Computed values

ScZrZn6 in Amm2 | r²SCAN (remark: metallic, and in good metals electrons carry most of the heat) | bulk over shear modulus: 3.47 | longitudinal sound speed: 4.50 km/s | transverse sound speed: 2.06 km/s | mean sound speed: 2.32 km/s | Debye temperature: 274 K | minimum lattice thermal conductivity: 0.75 W/(m K)
K4Na2Pd(HIO6)2·8H2O in P-1 | r²SCAN | bulk over shear modulus: 3.35 | longitudinal sound speed: 4.10 km/s | transverse sound speed: 1.89 km/s | mean sound speed: 2.13 km/s | Debye temperature: 288 K | minimum lattice thermal conductivity: 0.90 W/(m K)
TiNb5 in C2/m | r²SCAN (remark: metallic, and in good metals electrons carry most of the heat) | bulk over shear modulus: 6.12 | longitudinal sound speed: 5.00 km/s | transverse sound speed: 1.83 km/s | mean sound speed: 2.08 km/s | Debye temperature: 237 K | minimum lattice thermal conductivity: 0.70 W/(m K)
V3InC in Cmcm | r²SCAN (remark: metallic, and in good metals electrons carry most of the heat) | bulk over shear modulus: 1.74 | longitudinal sound speed: 6.14 km/s | transverse sound speed: 3.50 km/s | mean sound speed: 3.89 km/s | Debye temperature: 484 K | minimum lattice thermal conductivity: 1.3 W/(m K)
Ta3S2 in I4/mmm | r2SCAN+rVV10 (remark: metallic, and in good metals electrons carry most of the heat) | bulk over shear modulus: 1.28 | longitudinal sound speed: 3.78 km/s | transverse sound speed: 2.34 km/s | mean sound speed: 2.58 km/s | Debye temperature: 297 K | minimum lattice thermal conductivity: 0.70 W/(m K)
C11H17NO in C2 | r2SCAN+rVV10 | bulk over shear modulus: 2.05 | longitudinal sound speed: 3.70 km/s | transverse sound speed: 2.01 km/s | mean sound speed: 2.24 km/s | Debye temperature: 331 K | minimum lattice thermal conductivity: 1.1 W/(m K)
ZrPd5P in P4/mmm | r²SCAN (remark: metallic, and in good metals electrons carry most of the heat) | bulk over shear modulus: 3.27 | longitudinal sound speed: 5.06 km/s | transverse sound speed: 2.36 km/s | mean sound speed: 2.66 km/s | Debye temperature: 316 K | minimum lattice thermal conductivity: 0.87 W/(m K)
HgCr2S4 in Fd-3m | r²SCAN | bulk over shear modulus: 2.60 | longitudinal sound speed: 5.04 km/s | transverse sound speed: 2.54 km/s | mean sound speed: 2.85 km/s | Debye temperature: 315 K | minimum lattice thermal conductivity: 0.78 W/(m K) [measured: Debye temperature 240 K (calorimetric, low-temperature specific heat)]
La3Rh4Bi2Sb2 in P-3m1 | r²SCAN (remark: metallic, and in good metals electrons carry most of the heat) | bulk over shear modulus: 6.58 | longitudinal sound speed: 3.45 km/s | transverse sound speed: 1.22 km/s | mean sound speed: 1.39 km/s | Debye temperature: 143 K | minimum lattice thermal conductivity: 0.39 W/(m K)
Sc3RhGa5 in Amm2 | r²SCAN (remark: metallic, and in good metals electrons carry most of the heat) | bulk over shear modulus: 1.66 | longitudinal sound speed: 5.44 km/s | transverse sound speed: 3.14 km/s | mean sound speed: 3.49 km/s | Debye temperature: 401 K | minimum lattice thermal conductivity: 0.97 W/(m K)
Zn(BF4)2 in C2/m | r2SCAN+rVV10 | bulk over shear modulus: 1.96 | longitudinal sound speed: 3.33 km/s | transverse sound speed: 1.83 km/s | mean sound speed: 2.04 km/s | Debye temperature: 271 K | minimum lattice thermal conductivity: 0.77 W/(m K)
Sc5Ni2Te2 in Pnma | r²SCAN (remark: metallic, and in good metals electrons carry most of the heat) | bulk over shear modulus: 1.83 | longitudinal sound speed: 5.00 km/s | transverse sound speed: 2.81 km/s | mean sound speed: 3.13 km/s | Debye temperature: 338 K | minimum lattice thermal conductivity: 0.78 W/(m K)